Calculated properties

Measurements on SeO2 (P42/mbc) find a volume of 14.75 Å³/atom (286 K, diffraction). CHGNet 0.3.0+D3(BJ) (machine-learned potential) predicts that orthorhombic SeO₂ (selenium(IV) oxide) [#26] (remark: doubtful: it relaxed to a cell whose proportions differ from the given one's by over 8%) has an average volume per atom of 13.6 Å³ per atom.
r2SCAN+rVV10 predicts that Ba2CdBi2 [Ibam] has an average volume per atom of 39.3 Å³ per atom.
DFT (PBEsol) predicts that orthorhombic Cu₅IrZr₆ [#65] has an average volume per atom of 16.9 Å³ per atom.
DFT (r2SCAN) gives monoclinic AsC₂Se₃Y₆ [#12] an average volume per atom of 21.6 Å³ per atom.
DFT (r2SCAN) gives orthorhombic Co₂Sc₆Te [#71] an average volume per atom of 20.5 Å³ per atom.
PET-OMat-S (machine-learned potential) predicts that orthorhombic AsCa₄NTe [#63] has an average volume per atom of 25.0 Å³ per atom.
hybrid DFT (HSE06) predicts that orthorhombic N₆OP₄ [#58] has an average volume per atom of 13.0 Å³ per atom.
SevenNet-0 (machine-learned potential) predicts that BaSrAg2BiSb [Imm2] has an average volume per atom of 32.0 Å³ per atom.
DFT (r2SCAN) gives orthorhombic Ga₄Ru₃Sc [#51] an average volume per atom of 14.6 Å³ per atom.
Experimentally, AuCaP (P63/mmc) has a volume of 20.47 Å³/atom (diffraction). DFT (r2SCAN) predicts that orthorhombic AuCaP [#62] has an average volume per atom of 22.9 Å³ per atom.
DFT (r2SCAN) predicts that cubic AgAlF₆Fr₂ [#225] has an average volume per atom of 17.1 Å³ per atom.
DFT (PBEsol) predicts that monoclinic CuNb₆Ni₂Pt₃ [#12] has an average volume per atom of 15.0 Å³ per atom.